PBEsol+DMFT gives HfCoGe (Pnma, No. 62) (+2.4% biaxial strain in the (001) plane) a linear specific heat coefficient γ of 7.263 mJ/(mol K²).
r2SCAN meta-GGA gives TiVGeC (P-3m1) an energy above the ground-state hull of 3 meV per atom, a cohesive energy E$_{c}$ of 5.93 eV atom⁻¹, an electronic DOS g(E$_{F}$) of 0.36 per eV per atom, a bare Sommerfeld coefficient of 3.36 mJ/(mol K²) and a density of 6.10 g/cc.
PBEsol+DMFT gives Ni$_{4}$CuAu (P-3m1, No. 164) (1 + 1 superlattice) a linear specific heat coefficient γ of 102.36 mJ/(mol K²).
r2SCAN meta-GGA predicts that Ta$_{2}$Co$_{2}$Au (P4/mbm, No. 127) has an energy above the ground-state hull of 31 meV per atom, a cohesive energy E$_{c}$ of 5.89 eV atom⁻¹, an electronic DOS g(E$_{F}$) of 0.59 per eV per atom, a bare Sommerfeld coefficient of 6.95 mJ/(mol K²), a density of 15.38 g/cc and a formation enthalpy with spin-orbit coupling of -0.154 eV atom⁻¹.
PBEsol+DMFT predicts that Co$_{5}$Ni$_{3}$Cu$_{2}$ (Amm2, No. 38) has a linear specific heat coefficient γ of 189.6 mJ/(mol K²).
PBEsol+DMFT predicts that Hf$_{2}$Re$_{3}$Fe (R-3m, No. 166) has a linear specific heat coefficient γ of 31.560 mJ/(mol K²).
r2SCAN meta-GGA predicts that Mg2Ir3PdSi4 (P-4m2) has an energy above the ground-state hull of 67 meV per atom, a cohesive energy E$_{c}$ of 5.42 eV atom⁻¹, an electronic DOS g(E$_{F}$) of 0.34 per eV per atom, a bare Sommerfeld coefficient of 8.1 mJ/(mol K²), a density of 8.90 g/cc and a formation enthalpy with spin-orbit coupling of -0.652 eV atom⁻¹.
r2SCAN meta-GGA gives Mn$_{2}$RuIr$_{6}$ (P-1, No. 2) an energy above the ground-state hull of 84 meV per atom, a cohesive energy E$_{c}$ of 6.31 eV atom⁻¹, an electronic DOS g(E$_{F}$) of 0.93 per eV per atom, a bare Sommerfeld coefficient of 19.62 mJ/(mol K²), a density of 18.1 g/cc and a formation enthalpy with spin-orbit coupling of -0.156 eV atom⁻¹.
r2SCAN meta-GGA gives Mg3Au4Ga2 (C2/m) an energy above the ground-state hull of 35 meV per atom, a cohesive energy E$_{c}$ of 3.17 eV atom⁻¹, an electronic DOS g(E$_{F}$) of 0.27 per eV per atom, a bare Sommerfeld coefficient of 5.67 mJ/(mol K²), a density of 10.29 g/cc and a formation enthalpy with spin-orbit coupling of -0.462 eV atom⁻¹.
r2SCAN meta-GGA gives LaYAu$_{4}$ (P4/mmm, No. 123) an energy above the ground-state hull of 44 meV per atom, a cohesive energy E$_{c}$ of 4.48 eV atom⁻¹, an electronic DOS g(E$_{F}$) of 0.45 per eV per atom, a bare Sommerfeld coefficient of 6.42 mJ/(mol K²), a density of 12.57 g/cc and a formation enthalpy with spin-orbit coupling of -0.857 eV atom⁻¹.
PET-MAD, harmonic, on a structure that the potential relaxed and DFT didn't predicts that Sn2SiO4 (P2/c) has an upper-to-lower edge frequency ratio of the lowest phonon band gap (machine-learning potential, 1 if no gap) of 1.23, a MLIP zero-point energy E$_{ZPE}$ of 68.2 meV per atom and a vibrational contribution to the entropy at T = 298 K (ML potential) of 154.7 J/(mol K).
r2SCAN meta-GGA predicts that HfAuAl (F-43m) has a heat capacity C$_{v}$ at 50 K of 21.9 J/(mol K), a heat capacity C$_{v}$ at 100 K of 46.5 J/(mol K), a heat capacity C$_{v}$ at 200 K of 64.8 J/(mol K), a heat capacity C$_{v}$ at 298 K of 69.9 J/(mol K), a heat capacity C$_{v}$ at 600 K of 73.5 J/(mol K) and a heat capacity C$_{v}$ at 1000 K of 74.4 J/(mol K).
r2SCAN meta-GGA gives Mg$_{5}$In$_{6}$Sn (Immm, No. 71) an energy above the ground-state hull of 51 meV per atom, a cohesive energy E$_{c}$ of 2.28 eV atom⁻¹, an electronic DOS g(E$_{F}$) of 0.38 per eV per atom, a bare Sommerfeld coefficient of 10.8 mJ/(mol K²), a density of 5.50 g/cc and a formation enthalpy with spin-orbit coupling of -0.095 eV atom⁻¹.
r²SCAN+rVV10 gives ordered MnSe$_{1.5}$S$_{0.5}$ (P-3m1, No. 164) an energy above the ground-state hull of 5 meV per atom, a cohesive energy E$_{c}$ of 3.73 eV atom⁻¹, an electronic DOS g(E$_{F}$) of 0.24 per eV per atom, a bare Sommerfeld coefficient of 1.71 mJ/(mol K²) and a density of 5.18 g/cc.
PBEsol+DMFT predicts that FeSn$_{4}$ (P4/mcc, No. 124) (+1% biaxial strain in the (001) plane) (remark: doubtful: the k-mesh, or the interpolation on it, may be too coarse) has a linear specific heat coefficient γ of 7.325 mJ/(mol K²).
r²SCAN+D4, harmonic, at constant volume predicts that ThTe$_{2}$ (P-3m1, No. 164) has a molar heat capacity at constant volume at 298 K (harmonic, r²SCAN) of 73.5 J/(mol K).
PBEsol+DMFT gives ReNiSn (P-43m, No. 215) (at 15 GPa) a linear specific heat coefficient γ of 8.379 mJ/(mol K²).
r2SCAN meta-GGA gives the Ni$_{3}$Sn$_{4}$ phase a relative volume of formation of -12.47 %, an energy of formation ΔE$_{f}$ of -165.48 kJ/mol, an energy above competing phases of -7.56 kJ/mol, a modulus of elasticity of 142.300 GPa, a K of 112.4 GPa and an elastic shear modulus of 55.2 GPa.
r²SCAN, harmonic, at constant volume gives chalcopyrite MgSiN$_{2}$ a molar heat capacity at constant volume at 298 K (harmonic, r²SCAN) of 60.0 J/(mol K). Measurements on MgSiN2 (Pna21) find a heat capacity of 61.72 J/(mol K) (polycrystal, 300 K, adiabatic calorimetry).
r2SCAN meta-GGA gives Sr$_{4}$PdTi$_{3}$O$_{12}$ (P-1, No. 2) a lattice vibrational entropy at 50 K of 28 J/(mol K), a lattice vibrational entropy at 100 K of 110 J/(mol K), a lattice vibrational entropy at 200 K of 286 J/(mol K), a lattice vibrational entropy at 298 K of 432 J/(mol K), a lattice vibrational entropy at 600 K of 740 J/(mol K) and a lattice vibrational entropy at 1000 K of 984 J/(mol K).
r2SCAN meta-GGA predicts that Ca2STe (R-3m) has a S(298.15 K) of 136.52 J/(mol K).
r2SCAN meta-GGA gives Fe$_{2}$Ni$_{5}$Si (Pbam, No. 55) an energy above the ground-state hull of 78 meV per atom, a cohesive energy E$_{c}$ of 4.85 eV atom⁻¹, an electronic DOS g(E$_{F}$) of 0.81 per eV per atom, a bare Sommerfeld coefficient of 15.28 mJ/(mol K²) and a density of 8.19 g/cc.
r2SCAN meta-GGA gives Ag$_{7}$ScF$_{12}$ (R-3, No. 148) a lattice vibrational entropy at 50 K of 116 J/(mol K), a lattice vibrational entropy at 100 K of 290 J/(mol K), a lattice vibrational entropy at 200 K of 550 J/(mol K), a lattice vibrational entropy at 298 K of 728 J/(mol K), a lattice vibrational entropy at 600 K of 1064 J/(mol K) and a lattice vibrational entropy at 1000 K of 1314 J/(mol K).
r2SCAN meta-GGA gives Ti$_{2}$FeCo (P4/mmm, No. 123) an energy above the ground-state hull of 1 meV per atom, a cohesive energy E$_{c}$ of 5.01 eV atom⁻¹, an electronic DOS g(E$_{F}$) of 0.43 per eV per atom, a bare Sommerfeld coefficient of 4.08 mJ/(mol K²) and a density of 6.59 g/cc.
r2SCAN meta-GGA gives AuCu3-type YTl$_{3}$ (Pm-3m, No. 221) an energy above the ground-state hull of 0.0 meV per atom, a cohesive energy E$_{c}$ of 2.89 eV atom⁻¹, an electronic DOS g(E$_{F}$) of 0.49 per eV per atom, a bare Sommerfeld coefficient of 4.60 mJ/(mol K²), a density of 11.01 g/cc and a formation enthalpy with spin-orbit coupling of -0.343 eV atom⁻¹.
r2SCAN meta-GGA predicts that SmCoGe (Pnma) has an energy above the ground-state hull of 59 meV per atom, an electronic DOS g(E$_{F}$) of 0.66 per eV per atom, a bare Sommerfeld coefficient of 4.65 mJ/(mol K²), a density of 8.42 g/cc and a net magnetic moment excluding 4f moments of 0.00 μB per formula unit.
r2SCAN meta-GGA gives Ba$_{2}$Pd$_{5}$Sn$_{4}$ (Fmmm, No. 69) an energy above the ground-state hull of 51 meV per atom, a cohesive energy E$_{c}$ of 4.09 eV atom⁻¹, an electronic DOS g(E$_{F}$) of 0.59 per eV per atom, a bare Sommerfeld coefficient of 15.4 mJ/(mol K²), a density of 7.87 g/cc and a formation enthalpy with spin-orbit coupling of -0.669 eV atom⁻¹.
r2SCAN meta-GGA predicts that Ba$_{2}$CaPd$_{3}$O$_{6}$ (Fmmm, No. 69) has a lattice vibrational entropy at 50 K of 37 J/(mol K), a lattice vibrational entropy at 100 K of 101 J/(mol K), a lattice vibrational entropy at 200 K of 215 J/(mol K), a lattice vibrational entropy at 298 K of 307 J/(mol K), a lattice vibrational entropy at 600 K of 496 J/(mol K) and a lattice vibrational entropy at 1000 K of 643 J/(mol K).
r2SCAN meta-GGA predicts that C14 FeBe2 (P63/mmc) has an energy above the ground-state hull of 0.0 meV per atom, a cohesive energy E$_{c}$ of 4.32 eV atom⁻¹, an electronic DOS g(E$_{F}$) of 0.27 per eV per atom, a bare Sommerfeld coefficient of 1.92 mJ/(mol K²) and a density of 4.74 g/cc. Experimentally, it has a Sommerfeld coefficient of 4.32 mJ/(mol K²) and a density of 4.632 g/cm³ (X-ray density).
PBEsol+DMFT gives TiNb3S4Se4 (P3m1) (at 6 GPa) a linear specific heat coefficient γ of 24.97 mJ/(mol K²).
PBEsol+DMFT gives Ni3CuAl3 (R3m) a linear specific heat coefficient γ of 17.199 mJ/(mol K²).
r2SCAN meta-GGA gives Ni$_{8}$Pt$_{2}$Si (C2/m, No. 12) an energy above the ground-state hull of 45 meV per atom, a cohesive energy E$_{c}$ of 5.02 eV atom⁻¹, an electronic DOS g(E$_{F}$) of 0.95 per eV per atom, a bare Sommerfeld coefficient of 24.8 mJ/(mol K²), a density of 11.69 g/cc and a formation enthalpy with spin-orbit coupling of -0.177 eV atom⁻¹.